Computed values

normal spinel MgAl2O4 by optB86b-vdW => shear modulus (isotropic average) 99.1 GPa, isotropic Young's modulus 253 GPa, effective isotropic Poisson ratio 0.276, single-crystal elastic constant C11 264 GPa, single-crystal elastic constant C12 151 GPa, single-crystal elastic constant C13 151 GPa [measured: shear modulus 108.5 GPa (spinel, 298 K), Young's modulus 240 GPa (spinel, ceramic, sintered, about 5% porosity), Poisson's ratio 0.26 (spinel, polycrystal, 293 K), C11 292.5 GPa (spinel, single crystal, 298 K, natural crystal, adiabatic, before heat treatment, rectangular parallelepiped resonance), C12 159.79 GPa (spinel, single crystal, 298 K, adiabatic, synthetic crystal, Brillouin scattering)]
NaOsO3 [Pnma] by r2SCAN0 => shear modulus (isotropic average) 110 GPa, isotropic Young's modulus 275 GPa, effective isotropic Poisson ratio 0.247, single-crystal elastic constant C11 328 GPa, single-crystal elastic constant C12 80.6 GPa, single-crystal elastic constant C13 159 GPa
spinel ZnCr2S4 [Fd-3m] by AM05 => shear modulus (isotropic average) 39.1 GPa, isotropic Young's modulus 103 GPa, effective isotropic Poisson ratio 0.315, single-crystal elastic constant C11 139 GPa, single-crystal elastic constant C12 69.5 GPa, single-crystal elastic constant C13 69.5 GPa
fcc Ir [Fm-3m] by vdW-DF3-opt2 => shear modulus (isotropic average) 229 GPa, isotropic Young's modulus 569 GPa, effective isotropic Poisson ratio 0.242, single-crystal elastic constant C11 610 GPa, single-crystal elastic constant C12 246 GPa, single-crystal elastic constant C13 246 GPa [measured: shear modulus 220.6 GPa, Young's modulus 530 GPa (fcc, 298 K, annealed), Poisson's ratio 0.25 (polycrystal, 298 K), C11 590 GPa (fcc), C12 242 GPa (fcc, 298 K)]
spinel-type K2Hg(CN)4 by optB88-vdW => shear modulus (isotropic average) 1.87 GPa, isotropic Young's modulus 5.42 GPa, effective isotropic Poisson ratio 0.451, single-crystal elastic constant C11 22.4 GPa, single-crystal elastic constant C12 16.6 GPa, single-crystal elastic constant C13 16.6 GPa
cubic CeB6 [#221] by BEEF-vdW => shear modulus (isotropic average) 126 GPa, isotropic Young's modulus 301 GPa, effective isotropic Poisson ratio 0.197, single-crystal elastic constant C11 469 GPa, single-crystal elastic constant C12 14.1 GPa, single-crystal elastic constant C13 14.1 GPa [measured: C11 473 GPa (CsCl-type), C12 16 GPa (CsCl-type)]
Mn2SiO4 [Pnma] by r2SCAN+U => shear modulus (isotropic average) 53.0 GPa, isotropic Young's modulus 140 GPa, effective isotropic Poisson ratio 0.319, single-crystal elastic constant C11 164 GPa, single-crystal elastic constant C12 92.4 GPa, single-crystal elastic constant C13 86.6 GPa [measured: shear modulus 54.6 GPa (ultrasonic resonance), Poisson's ratio 0.314 (olivine, single crystal, 298 K, Hill average of single-crystal constants, resonance)]
cubic Hf3N4 by MS2 => shear modulus (isotropic average) 150 GPa, isotropic Young's modulus 378 GPa, effective isotropic Poisson ratio 0.259, single-crystal elastic constant C11 475 GPa, single-crystal elastic constant C12 155 GPa, single-crystal elastic constant C13 155 GPa